DFT results

We ran DFT-PBEsol on indium(II) telluride-II (at 8 GPa) and found that its lattice constant a is 5.916 Å, its density is 7.778 g/cm³, its mean distance to the nearest neighbour is 2.958 Å, its shortest distance from In to its first shell of neighbours is 2.958 Å, its longest distance from In to its first shell of neighbours is 2.958 Å and its change in volume is -11.32 %. As measured, InTe (Fm-3m) at ambient pressure has a = 6.154 Å. As measured, InTe (tetragonal, I4/mcm) at ambient pressure has a density of 6.29 g/cm³.
We ran DFT-PBEsol on perovskite Ti3AlC and found that its lattice constant a is 4.141 Å, its density is 4.269 g/cm³ and its mean distance to the nearest neighbour is 2.242 Å. Measurements on Ti3AlC (Pm-3m) find a = 4.16 Å (perovskite).
When D022 titanium trialuminide is calculated with DFT-PBEsol, the lattice constant a is 3.817 Å, the lattice constant c is 8.546 Å, the density is 3.436 g/cm³ and the mean distance to the nearest neighbour is 2.699 Å. Experiment gives TiAl3 (I4/mmm) a = 3.849 Å (tetragonal) and a density of 3.4 g/cm³.
When rock salt lead monoselenide is calculated with DFT-r2SCAN, the lattice constant a is 6.179 Å, the density is 8.058 g/cm³, the mean distance to the nearest neighbour is 3.089 Å, the shortest distance from Pb to its first shell of neighbours is 3.089 Å and the longest distance from Pb to its first shell of neighbours is 3.089 Å. In experiments on PbSe (Fm-3m), a = 6.126 Å (NaCl type) and the density is 8.1 g/cm³ (clausthalite, 288 K).
We ran DFT-PBEsol on rock salt zirconium(III) nitride [Fm-3m, no. 225] (at 5 GPa) and found that its lattice constant a is 4.527 Å, its density is 7.532 g/cm³, its mean distance to the nearest neighbour is 2.264 Å, its shortest distance from Zr to its first shell of neighbours is 2.264 Å, its longest distance from Zr to its first shell of neighbours is 2.264 Å and its change in volume is -1.773 %. Experimentally, ZrN (cubic, Fm-3m) at ambient pressure has a density of 7.09 g/cm³ (298 K). Experimentally, ZrN (rock salt, Fm-3m) at ambient pressure has a = 4.61 Å.
When caesium silver antimony chloride double perovskite is calculated with DFT-r2SCAN, the lattice constant a is 10.69 Å, the density is 3.846 g/cm³, the mean distance to the nearest neighbour is 2.881 Å, the shortest distance from Sb to its first shell of neighbours is 2.650 Å and the longest distance from Sb to its first shell of neighbours is 2.650 Å. In the lab, Cs2AgSbCl6 (Fm-3m) shows a = 10.664 Å (213 K, diffraction).
We ran DFT-r2SCAN on O substituting for N (next to 3 Zr) in Zr3Si3N8 [R3] (1 in 16) and found that its lattice constant a is 9.247 Å, its lattice constant c is 6.703 Å, its mean distance from the doped site to its 3 nearest neighbours is 1.999 Å and its change in volume per atom is -0.134 %.
When bcc elemental lithium (at 0.5 GPa) is calculated with DFT-PBEsol, the lattice constant a is 3.394 Å, the density is 0.590 g/cm³, the mean distance to the nearest neighbour is 2.939 Å, the shortest distance from Li to its first shell of neighbours is 2.939 Å, the longest distance from Li to its first shell of neighbours is 2.939 Å and the change in volume is -3.393 %. Experimentally, Li (Im-3m) at ambient pressure has a = 3.509 Å (298 K, isotopically 7Li) and a density of 0.53 g/cm³.
We ran DFT-PBEsol on aluminium diboride (AlB2) [P6/mmm, no. 191] and found that its lattice constant a is 3.001 Å, its lattice constant c is 3.265 Å, its density is 3.169 g/cm³, its mean distance to the nearest neighbour is 1.949 Å and its mean distance from Al to its 12 nearest neighbours is 2.381 Å. Measurements on AlB2 (P6/mmm) find a = 3.01, c = 3.26 Å (AlB2 type) and a density of 3.17 g/cm³ (theoretical density).
When ScAlPAs [Pmn21, no. 31] is calculated with DFT-PBEsol, the lattice constant a is 4.088 Å, the lattice constant b is 7.734 Å, the lattice constant c is 5.614 Å, the density is 3.327 g/cm³, the mean distance to the nearest neighbour is 2.437 Å and the shortest distance between two atoms is 2.352 Å.
We ran DFT-PBEsol on GaBAs2 [P-4m2, no. 115] (-3.6% strain applied along the [110] axis) and found that its lattice constant a is 3.608 Å, its lattice constant c is 5.412 Å, its density is 5.438 g/cm³, its mean distance to the nearest neighbour is 2.199 Å, its shortest distance from As to its first shell of neighbours is 2.137 Å and its longest distance from As to its first shell of neighbours is 2.384 Å.
When NiAs-type SnCu (-2% strain applied along the [0001] axis) is calculated with DFT-PBEsol, the lattice constant a is 4.139 Å, the lattice constant c is 4.881 Å, the density is 8.359 g/cm³, the mean distance to the nearest neighbour is 2.562 Å, the shortest distance from Sn to its first shell of neighbours is 2.683 Å and the longest distance from Sn to its first shell of neighbours is 2.683 Å. In experiments on unstrained SnCu (NiAs type, P63/mmc), a = 4.198, c = 5.096 Å (298 K).
We ran DFT-PBEsol on geikielite (magnesium titanium trioxide) [R-3, no. 148] and found that its lattice constant a is 5.050 Å, its lattice constant c is 13.85 Å, its density is 3.913 g/cm³ and its mean distance to the nearest neighbour is 1.901 Å. When it is measured, a = 5.054, c = 13.898 Å (geikielite, ilmenite type, 299 K, X-ray diffraction) and the density is 3.85 g/cm³ (hexagonal, 298 K).
When YScIn2N4 [P4mm, no. 99] is calculated with DFT-r2SCAN, the lattice constant a is 3.339 Å, the lattice constant c is 9.278 Å, the density is 6.733 g/cm³ and the mean distance to the nearest neighbour is 2.271 Å.
When SrAg5 [P6/mmm, no. 191] is calculated with DFT-PBEsol, the lattice constant a is 5.620 Å, the lattice constant c is 4.573 Å, the density is 8.323 g/cm³ and the mean distance to the nearest neighbour is 2.877 Å. Measurements on it find a = 5.68, c = 4.62 Å (D2d) and a density of 8.16 g/cm³ (hexagonal).